Calculated properties

DFT (LDA) predicts that layered perovskite Sr2TiO4 (-1% uniaxial strain along [001]) has a computed band gap of 1.9 eV. Experiment gives unstrained Sr2TiO4 (Ruddlesden-Popper n=1 layered perovskite, tetragonal, I4/mmm) a band gap of 3.33 eV (powder, UV-Vis diffuse reflectance).
DFT-HSE06 gives Sr2InNbO6 (P21/c) a computed band gap of 5.3 eV.
DFT-HSE06 predicts that Rb2SbF5 (Cmcm, no. 63) has a computed band gap of 6.1 eV.
DFT-HSE06 gives TeO3 (P6322, no. 182) a computed band gap of 1.9 eV. In the lab, TeO3 (VF3-type rhombohedral (phase I, beta-TeO3), R-3c) shows a band gap of 3.25 eV (powder).
r²SCAN+rVV10 predicts that a 2D sheet of Sn2SeTe (C2/m, no. 12) (2 layers) has a computed band gap of 0.8 eV.
HSE06@PBE gives RbLaO2 (R-3m, no. 166) a computed band gap of 4.9 eV.
DFT-HSE06 gives BaHI (P4/nmm) a computed band gap of 3.7 eV.
DFT-HSE06 predicts that Na4CuAgSb2 (Amm2) has a computed band gap of 1.0 eV.
HSE06 with spin-orbit coupling predicts that CaMgCu2As2 (P21/m, no. 11) has a computed band gap of 0.2 eV.
HSE06@PBE gives SrGaSnH (P3m1, no. 156) a computed band gap of 0.9 eV.
r²SCAN+rVV10 gives Cr2GaN MAX phase a computed band gap of 0.0 eV.
HSE06@PBE gives BN (F-43m, no. 216) a computed band gap of 5.9 eV. In experiments on BN (F-43m), the band gap is 6.0 eV (cubic (zincblende), indirect).